DFT results

According to DFT-HSE06, InYTe2 [P3m1] has a calculated smallest direct band-gap energy Eg,dir of 2.10 eV, a calculated Eg (with SOC) of 0.83 eV and a calculated SOC-corrected minimum direct gap of 1.90 eV.

At the DFT-HSE06 level, ReNa4O4N [I4] shows a calculated smallest direct band-gap energy Eg,dir of 4.05 eV, a calculated Eg (with SOC) of 4.00 eV and a calculated SOC-corrected minimum direct gap of 4.00 eV.

At the revPBE+D3 level, defect chalcopyrite HgGa2Se4 [I-4] shows a calculated smallest direct band-gap energy Eg,dir of 1.07 eV. As measured, HgGa2Se4 (I-4) has a smallest direct gap of 1.95 eV (thiogallate, 300 K, optical).

According to DFT-HSE06, WNpTlO6 [C2/m] has a calculated smallest direct band-gap energy Eg,dir of 2.01 eV.

According to DFT-HSE06, C24H24N6O8S2Zn [P-1] has a calculated smallest direct band-gap energy Eg,dir of 2.83 eV and a calculated Eg (with SOC) of 2.73 eV.

At the revPBE+D3 level, FeGdO3 [Pnma] shows a calculated smallest direct band-gap energy Eg,dir of 0.67 eV. Measurements on it find a band gap of 2.18 eV (powder, UV-vis diffuse reflectance).

At the DFT-HSE06 level, WP4O12 [I-4] shows a calculated smallest direct band-gap energy Eg,dir of 2.25 eV and a calculated Eg (with SOC) of 2.01 eV.

At the DFT-HSE06 level, ZnMgS2 [I-42d] shows a calculated smallest direct band-gap energy Eg,dir of 3.94 eV and a calculated Eg (with SOC) of 3.92 eV.

At the DFT-HSE06 level, Mg2LaH7 [P4_12_12] shows a calculated smallest direct band-gap energy Eg,dir of 3.75 eV and a calculated Eg (with SOC) of 3.41 eV.

At the DFT-HSE06 level, ZrNa2Se3 [C2/m] shows a calculated smallest direct band-gap energy Eg,dir of 2.29 eV, a calculated Eg (with SOC) of 1.99 eV and a calculated SOC-corrected minimum direct gap of 2.26 eV.

According to DFT-HSE06, KFeTaS3 [P21/m] has a calculated smallest direct band-gap energy Eg,dir of 0.90 eV.

According to DFT-HSE06, stannite Ag2CdGeSe4 [I-42m] has a calculated smallest direct band-gap energy Eg,dir of 0.88 eV.

According to DFT-HSE06, YAgNpS4 [Imma] has a calculated smallest direct band-gap energy Eg,dir of 2.40 eV.

According to DFT-HSE06, K2PrSbS4 [P21] (remark: 4f levels left out) has a calculated smallest direct band-gap energy Eg,dir of 2.42 eV and a calculated Eg (with SOC) of 1.80 eV.

At the DFT-HSE06 level, BaAgNbS4 [P21/m] shows a calculated smallest direct band-gap energy Eg,dir of 2.77 eV and a calculated Eg (with SOC) of 2.62 eV.

At the DFT-HSE06 level, TiSn(PO4)2 [P21/m] shows a calculated smallest direct band-gap energy Eg,dir of 3.09 eV, a calculated Eg (with SOC) of 3.01 eV and a calculated SOC-corrected minimum direct gap of 3.08 eV.

At the DFT-HSE06 level, Ca3In2P4 [C2/c] shows a calculated smallest direct band-gap energy Eg,dir of 1.99 eV and a calculated Eg (with SOC) of 1.91 eV.

At the r²SCAN+rVV10 level, FeBi2Te5 [Pm] shows a calculated smallest direct band-gap energy Eg,dir of 0.70 eV.

At the DFT-HSE06 level, Ta6PbCs2Cl18 [R-3] shows a calculated smallest direct band-gap energy Eg,dir of 2.01 eV, a calculated Eg (with SOC) of 1.72 eV and a calculated SOC-corrected minimum direct gap of 1.83 eV.

According to r²SCANh, Ba2B10O17 [P-1] has a calculated smallest direct band-gap energy Eg,dir of 7.47 eV.

At the DFT-HSE06 level, Sn2Ru4TiZr [P4/mmm] shows a calculated smallest direct band-gap energy Eg,dir of 0.59 eV, a density ρ of 10.29 g/cm^3 and an energy relative to competing phases of 7 meV/atom.

According to DFT-HSE06, AcKTeSe [R3m] has a calculated smallest direct band-gap energy Eg,dir of 3.10 eV, a calculated Eg (with SOC) of 2.41 eV and a calculated SOC-corrected minimum direct gap of 2.89 eV.

According to DFT-HSE06, V2O2CN2 [P-3m1] has a calculated smallest direct band-gap energy Eg,dir of 3.19 eV.

According to DFT-HSE06, ScTl2SbTe4 [P2/m] has a calculated smallest direct band-gap energy Eg,dir of 1.21 eV and a calculated Eg (with SOC) of 0.00 eV.